Formula	Symmetry	Theory	Result	experiment
FePd3	P63/mmc	DFT (r2SCAN)	formation energy per atom -0.15 eV atom⁻¹	FePd3 (Pm-3m): formation enthalpy -63.99 kJ/mol (high-temperature direct synthesis calorimetry)
RbInSe2	R-3m	WC	orientationally averaged effective hole mass (harmonic average) 0.529 m0	-